Calculated properties

Task: estimate the r²SCAN result for TiBe2Si [R-3m, #166].
Answer: formation energy per atom -0.28 eV/atom

Q: What does r²SCAN give for MgHg2ZnS4 [I-42m, #121]?
A: The magnetic moment per atom is 0.00 Bohr magnetons per atom.

Task: estimate the GGA-PBEsol result for NaNbS2 [P6_3/mmc, #194] (uniaxial strain ε = -1.5% along [0001]).
Answer: lattice constant a 3.384 Å, c 13.97 Å, density 4.316 g/cm3, average distance from each atom to its closest neighbor 2.554 Å, shortest bond length from S to its first coordination sphere 2.484 Å and distance from S to its farthest first-shell neighbor 2.484 Å
When unstrained NaNbS2 (P63/mmc) is measured, a = 3.336, c = 14.52 Å.

Task: estimate the r²SCAN+U result for Ca2Hg2FeO5 [C2/m, #12].
Answer: density 6.53 g/cm3 and decomposition energy (negative if stable) 34 meV/atom

Task: estimate the r²SCAN+rVV10 result for Gd2NCl2 [P3m1].
Answer: density 6.26 g/cm3, cohesive energy (E_coh) 5.44 eV/atom and density of states at the Fermi energy 0.144 per eV per atom

Q: What does GGA-PBEsol give for body-centered cubic Nb (under biaxial strain of -0.75% in the (001) plane)?
A: The density of states within about 0.2 eV of the Fermi energy is 1.484 states/eV per atom, the average Fermi velocity is 5.712 10⁵ m/s, the intraband plasma frequency ωp (isotropic average) is 9.439 eV, the bare in-plane plasma frequency ωp,ab is 9.478 eV, the ωp ∥ c is 9.362 eV and the directionally averaged resistivity–mean free path product is 3.825 10⁻¹⁶ Ω m².
Measurements on unstrained Nb (Im-3m) find a plasma energy of 7.21 eV (from infrared Drude fit, optical) and a product of resistivity and mean free path of 3.72 10⁻¹⁶ Ω m² (the material constant of Mayadas et al.).

Task: estimate the r²SCAN result for Li2MgB4 [R-3m, #166].
Answer: density 1.76 g/cm3, cohesive energy (E_coh) 4.41 eV/atom and density of states at the Fermi energy 0.196 per eV per atom

Q: What does r²SCAN give for Cu3MnO5 [C222_1, #20]?
A: The maximum atomic magnetic moment μ_max is 2.92 Bohr magnetons, the magnetization is 0.00 T, the absolute spin polarisation at the Fermi level is 100 % and the energy of the lowest non-ferromagnetic order relative to the ferromagnetic state is -34 meV per magnetic atom.

Q: What does TPSS give for TiNbRh4 [F-43m]?
A: The computed band gap is 0.00 eV.

Task: estimate the r²SCAN result for MgMn6Ga2Sn4 [Amm2].
Answer: maximum atomic magnetic moment μ_max 3.54 Bohr magnetons, magnetization 0.00 T, absolute spin polarisation at the Fermi level 0.0 % and energy of the lowest non-ferromagnetic order relative to the ferromagnetic state -54.8 meV per magnetic atom

Q: What does HSE06@PBE give for LaYO3 [R-3c]?
A: The computed minimum direct band gap is 5.983 eV.

Q: What does GLLB-SC give for rock-salt CaS [Fm-3m, #225] (+1.5% biaxial strain in (001), no Poisson relaxation)?
A: The direction-averaged hole mass mh (harmonic mean) is 0.609 m₀.

Task: estimate the GGA-PBE result for La2MgBeS5 [Cmc2_1, #36].
Answer: computed band gap 0.93 eV

Q: What does r²SCAN+D4 give for BiSbTeSe2 [R-3m, #166]?
A: The density is 6.76 g/cm3 and the decomposition energy (negative if stable) is -2 meV/atom.

Task: estimate the PBE+D3(BJ) result for a two-dimensional crystal of TaTe2 [P6_3mc, #186] (number of layers: 4).
Answer: cleaving energy 0.70 J/m^2

Q: What does GGA-PBEsol give for SrHgO2 [R-3m, #166] (under biaxial strain of +1.5% in the (0001) plane)?
A: The elastic modulus C33 is 178.3 GPa, the elastic modulus C44 is 6.21 GPa, the E_strained − E_unstrained is 2.197 meV/atom, the half-trace of the in-plane stress tensor (compression negative) is 1.233 GPa and the ν (Hill average) is 0.373.